{"formula": "C₁₀H₂₄P₂O₄", "sg": "C2/m", "case": "uniaxially strained by -2% along [001]", "xc": "TM", "calculated smallest direct gap [eV]": 3.453}
{"formula": "stannite-type Cu₂ZnSiTe₄", "case": "+1.5% isotropic strain within the (110) plane", "xc": "r2SCAN", "calculated smallest direct gap [eV]": 0.440, "experiment": "unstrained Cu2ZnSiTe4 (tetragonal, I-42m): band gap 1.47 eV"}
{"formula": "CdGaSbTe", "sg": "R3m", "xc": "r2SCAN", "calculated smallest direct gap [eV]": 0.260}
{"formula": "Sc₇AlN₈", "sg": "I4/mmm", "xc": "HSEsol", "calculated smallest direct gap [eV]": 0.981}
{"formula": "KHClI", "sg": "Pm", "case": "at 8 GPa", "xc": "r²SCAN+SOC", "calculated smallest direct gap [eV]": 3.752}
{"formula": "PbBrI", "sg": "R3̄m", "case": "at 2 GPa", "xc": "rVV10", "calculated smallest direct gap [eV]": 1.727}
{"formula": "BaHOBr(010) surface", "sg": "Pnma", "case": "film thickness 6.5 Å", "xc": "HSEsol+SOC", "calculated smallest direct gap [eV]": 5.265}
{"formula": "BaCO₃", "sg": "R3m", "case": "+1% isotropic strain within the (0001) plane", "xc": "HSE06", "calculated smallest direct gap [eV]": 6.521, "energy relative to the unstrained cell [meV/atom]": 0.849, "mean in-plane stress, positive in tension [GPa]": 1.014}
{"formula": "double perovskite LiLa₂TaO₆", "case": "at 3 GPa", "xc": "revPBE0", "remark": "doubtful: the step to a band edge, which was taken from another method's bands, may not hold here", "calculated smallest direct gap [eV]": 6.520}
{"formula": "monoclinic Ga2S3", "sg": "Cc", "case": "at 8 GPa", "xc": "HSE06", "calculated smallest direct gap [eV]": 3.286, "experiment": "Ga2S3 (α, monoclinic, Cc) at ambient pressure: optical gap 3.44 eV"}
{"formula": "LiCNS", "sg": "R3m", "xc": "B1WC", "calculated smallest direct gap [eV]": 6.078}
{"formula": "GaN", "case": "ε_biax = +3% in the (101̄0) plane, all other strains zero", "xc": "r2SCAN", "calculated smallest direct gap [eV]": 1.804, "experiment": "unstrained GaN (wurtzite, P63mc): band gap 3.4 eV (optical)"}